Computed values

| compound | space group | system | method | remark | result | experiment |
|---|---|---|---|---|---|---|
| trigonal SrAgGaF6 | P-31c, No. 163 | - | r2SCAN meta-GGA | has imaginary modes | wavenumber of the most imaginary phonon mode -51 1/cm; highest lattice vibrational frequency 540 1/cm; highest longitudinal-optic mode frequency at the Brillouin zone centre 540 1/cm | - |
| tetragonal MnSe (manganese selenide) | P4/nmm, No. 129 | - | r2SCAN+rVV10 | - | hull distance 53 meV atom⁻¹; cohesive energy E_c 3.96 eV/atom; ρ 4.80 g/cm³ | MnSe (Fm-3m): density 5.55 g/cm³ (288 K); MnSe (α, Fm-3m): cohesive energy 697.9 kJ/mol, or 3.617 eV per atom (0 K, mass spectrometry) |
| Mg2Cd3TeS4 | I-4m2 | Al on Mg's site, in the growth that favours it most | r2SCAN+rVV10 with HSE06 band edges | - | ΔH_f (E_F = E_VBM + E_g/2) -0.06 eV | - |
| orthorhombic Sc2MgIr3 | Cmmm, No. 65 | - | r2SCAN meta-GGA | - | volume-normalised absorption cross-section of a small spherical particle in water over 400–700 nm 22 μm²/μm³; volume-normalised absorption cross-section of a small spherical particle in water over 700–1350 nm 5.5 μm²/μm³ | - |
| Ti30Si3.3O66.7 glass | - | - | r2SCAN+rVV10 | a learned potential made the glass | mass density 3.74 g/cm³ | - |
| orthorhombic B3NP2 | Imm2, No. 44 | ε_[010] = -1.5%, uniaxial | HSE06 hybrid DFT | - | calculated smallest valence-to-conduction band gap at the same k-point 2.121 eV | - |
| film of W2B on ZnS(001) | - | - | r2SCAN meta-GGA | - | interfacial energy 2.04 J m-2 | - |
| cubic YbFe4Sb12 | Im-3, No. 204 | 121Sb Mössbauer parameters | r2SCAN meta-GGA | - | δ_IS (Sb, rel. to InSb) -0.66 mm/s; signed quadrupole coupling constant (QCC) of Sb 7.79 mm/s; electric field gradient V_zz at Sb -17.8 ×10²¹ V/m²; quadrupole asymmetry parameter for antimony 0.41 | - |
| Ta6MoW4Ru | Imm2 | - | r2SCAN meta-GGA | - | ρ 16.85 g/cm³; mean NN distance 2.775 Å; a-axis lattice constant 4.545 Å; cell length b 6.429 Å; cell parameter along the c axis 13.61 Å; ⟨d_NN⟩ (Ru site, 8-fold coordination) 2.778 Å | - |
| Nb2C | Pnma | - | r2SCAN meta-GGA | - | resistivity temperature coefficient α at 300 K 0.42 % per K; electrical resistivity at 77 K 3.7 uOhm cm; lowest 8 nm nanowire resistivity among the three axes at 300 K 67 uOhm cm; current-weighted MFP at 300 K 13 nm; Drude relaxation time at 300 K 27 fs; electronic thermal conductivity LσT at 300 K (Wiedemann–Franz) 20 W/mK | - |
| orthorhombic BaPdAg2In | Imm2, No. 44 | - | r2SCAN meta-GGA | - | number of electrons in occupied 5s states per In atom 1.5; DOS-weighted average of E − E_F over occupied In 5s states -5.34 eV; number of electrons in occupied 5p states per In atom 2.3; DOS-weighted average of E − E_F over occupied In 5p states -2.53 eV | - |
| tetragonal Ti2NbAuN | P4/mmm, No. 123 | - | r2SCAN meta-GGA | - | imaginary part of the interband dielectric function at 3 eV 11; imaginary part of the interband dielectric function at 5 eV 6.4 | - |
| monoclinic Mg3GaSn2 | C2/c, No. 15 | - | r2SCAN meta-GGA | - | shortest Mg–Ga bond length 2.92 Å; shortest Mg–Sn bond length 3.00 Å | - |
| Cs2CaO2 | Pna21 | - | r2SCAN meta-GGA | - | magnetic moment 0.00 μB per atom | - |
| BaCa2CuSi2O8 | P-3m1 | - | r2SCAN meta-GGA | - | a-axis lattice constant 5.445 Å; cell parameter along the c axis 6.783 Å; ρ 4.436 g/cm³; mean NN distance 1.824 Å | - |
| hexagonal CaMg6Zr | P-6m2, No. 187 | - | r2SCAN meta-GGA | - | PDOS(E_F) of calcium 3d orbitals per eV per atom of Ca 1.00; PDOS(E_F) of zirconium 4d orbitals per eV per atom of Zr 2.45 | - |
| tetragonal Ti5MoRu4 | P4/mmm, No. 123 | under +4.5% shear between [001] and [110] | vdW-DF-C09 | - | DOS within ~0.2 eV of E_F 0.549 states/eV per atom | - |
| monoclinic Mn2Au8Al | C2/m, No. 12 | - | r2SCAN meta-GGA | - | mean Bader effective charge Q_B of Mn 1.03 e; mean Bader effective charge Q_B of Au -0.48 e; mean Bader effective charge Q_B of Al 1.74 e | - |
| tetragonal La3Al2O7 | I4/mmm, No. 139 | - | r2SCAN meta-GGA | - | ε′(633 nm) 2.4; absorptive part ε_2 of the complex permittivity for 633 nm light 2.3 | - |
| triclinic ZnSiO3 (zinc metasilicate) | P-1, No. 2 | - | GGA-PBEsol | - | Debye temperature (elastic) 393.2 K | - |
| hexagonal Ca3BN3 | P63/m, No. 176 | at a temperature of 600 K | r2SCAN meta-GGA | - | heat-carrier mean free path (median) 12 nm; median heat-carrier speed 3.6 km/s; median relaxation time of heat-carrying phonons 3.2 ps | - |
| Sr2GdBiO6 | P21/c | - | r2SCAN meta-GGA | - | mean force-constant self-term for Sr 103 N/m; mean force-constant self-term for Gd 236 N/m; mean force-constant self-term for Bi 475 N/m; mean force-constant self-term for O 146 N/m | - |
| rhombohedral Hf2B2C | R-3m, No. 166 | - | GGA-PBEsol | - | ρ(300 K) 6.6 uOhm cm | - |
| Mg3Se2S | Cc | - | a hybrid's calculation of manganese's light (HSE06 ΔSCF on r2SCAN+U's structure, scaled to measurement) | - | Mn²⁺ emission energy 2.235 eV | - |
| SrPtAs | P-6m2 | - | r2SCAN meta-GGA | - | solar absorptance α_s (opaque) 50 %; width of the hyperbolic region 0.62 eV; mean imaginary part of the interband dielectric function from 800 to 2500 nm 8.3 | - |
| cubic Sc4Co7Ge6 | Im-3m, No. 229 | - | r2SCAN meta-GGA | - | PDOS(E_F) of scandium 3d orbitals per eV per atom of Sc 0.29; PDOS(E_F) of cobalt 3d orbitals per eV per atom of Co 0.35; PDOS(E_F) of germanium 4s orbitals per eV per atom of Ge 0.010; PDOS(E_F) of germanium 4p orbitals per eV per atom of Ge 0.14 | - |
| ScPd2Pb | Fm-3m | - | MS1 | - | DOS within ~0.2 eV of E_F 0.434 states/eV per atom; Fermi velocity averaged over the Fermi surface 5.965 10⁵ m/s | - |
| tetragonal Ba2AgSbO6 | I4/m, No. 87 | p-type carriers | r2SCAN+SOC | The undoped crystal's own electrons and holes change the coefficient by 10 μV/K or more up to 10¹⁸ per cm³ at 600 K and up to 10²⁰ at 900 K, and the second set's often at heavier doping and lower temperature too. Those values, of which some even have their sign reversed, hang on the gap, and on giving electrons and holes the same relaxation time. r2SCAN usually makes a gap too narrow. HSE06 gives these bands a gap of 1.86 eV | maximum PF/τ at 300 K 26 ×10¹⁰ W/(m K² s); maximum PF/τ at 600 K 36 ×10¹⁰ W/(m K² s); maximum PF/τ at 900 K 37 ×10¹⁰ W/(m K² s) | - |
| tetragonal MgPd5S | P4/mmm, No. 123 | - | HSE06 hybrid DFT | - | calculated band-gap energy 0.00 eV | - |
| rhombohedral CaY2Ni9 | R-3m, No. 166 | - | r2SCAN meta-GGA | - | atomic volume 14.2 Å³ per atom | - |
| Ti2TaCo3 | Imma | - | r2SCAN meta-GGA | - | N(E_F) with SOC 0.61 per eV per atom; spin-orbit-corrected cohesive energy E_coh 5.45 eV/atom | - |
| Bi2O3 | Pbcn | (010) surface, 5.2 Å film | GGA-PBEsol | - | VBM depth below vacuum 5.05 eV | - |